Tl2Sn2S3 [C2/c]
functional: r2SCAN+rVV10
shear modulus G: 11.0 GPa
Young's modulus: 28.8 GPa
transverse contraction ratio: 0.30
mass density: 6.44 g/cm3
bulk modulus: 23.7 GPa
universal anisotropy index A^U: 2.4
experiment: Tl2Sn2S3 (monoclinic): density 6.55 g/cm³ (X-ray)

orthorhombic zinc carbonate (ZnCO3) [Pnma, No. 62]
functional: r2SCAN
shear modulus G: 46.7 GPa
Young's modulus: 125 GPa
transverse contraction ratio: 0.34
mass density: 4.32 g/cm3
bulk modulus: 127 GPa
universal anisotropy index A^U: 0.22
experiment: ZnCO3 (R-3c): bulk modulus 124 GPa (compression equation of state); ZnCO3 (phase not stated): density 4.4 g/cm³ (hexagonal)

tetragonal IrRuMn2 [P4/mmm, No. 123]
functional: r2SCAN
shear modulus G: 129 GPa
Young's modulus: 320 GPa
transverse contraction ratio: 0.24
mass density: 12.5 g/cm3
bulk modulus: 208 GPa
universal anisotropy index A^U: 1.2

monoclinic Zr6ZnN3 [P21/m, No. 11]
functional: r2SCAN
shear modulus G: 83.2 GPa
Young's modulus: 210 GPa
transverse contraction ratio: 0.26
mass density: 6.80 g/cm3
bulk modulus: 148 GPa
universal anisotropy index A^U: 0.17

monoclinic Sn2CsGe3 [C2/m, No. 12]
functional: r2SCAN
shear modulus G: 29 GPa
Young's modulus: 69 GPa

rhombohedral aluminum monotelluride (AlTe) [R3m, No. 160]
functional: r2SCAN+rVV10
shear modulus G: 16.0 GPa
Young's modulus: 39.7 GPa
transverse contraction ratio: 0.24
mass density: 4.10 g/cm3
bulk modulus: 21.6 GPa
universal anisotropy index A^U: 2.3

NaCu4S4 [P-3m1]
functional: r2SCAN
shear modulus G: 24 GPa
Young's modulus: 63 GPa

hexagonal AlGaTa4C2 [P-6m2, No. 187]
functional: r2SCAN
shear modulus G: 126 GPa
Young's modulus: 315 GPa
transverse contraction ratio: 0.25
mass density: 12.3 g/cm3
bulk modulus: 210 GPa
universal anisotropy index A^U: 0.20

K2Cu(SeO4)2·6H2O [P21/c]
functional: r2SCAN
shear modulus G: 10.6 GPa
Young's modulus: 27.8 GPa
transverse contraction ratio: 0.32
mass density: 2.59 g/cm3
bulk modulus: 24.7 GPa
universal anisotropy index A^U: 0.45

CoRu3 [Pm-3m]
functional: r2SCAN
shear modulus G: 185 GPa
Young's modulus: 455 GPa

MoMn3B4 [Pm]
functional: r2SCAN
shear modulus G: 183 GPa
Young's modulus: 439 GPa

cubic Ir4Mg8B [Fd-3m, No. 227]
functional: r2SCAN
shear modulus G: 37.7 GPa
Young's modulus: 100 GPa
transverse contraction ratio: 0.33
mass density: 7.20 g/cm3
bulk modulus: 95.7 GPa
universal anisotropy index A^U: 0.02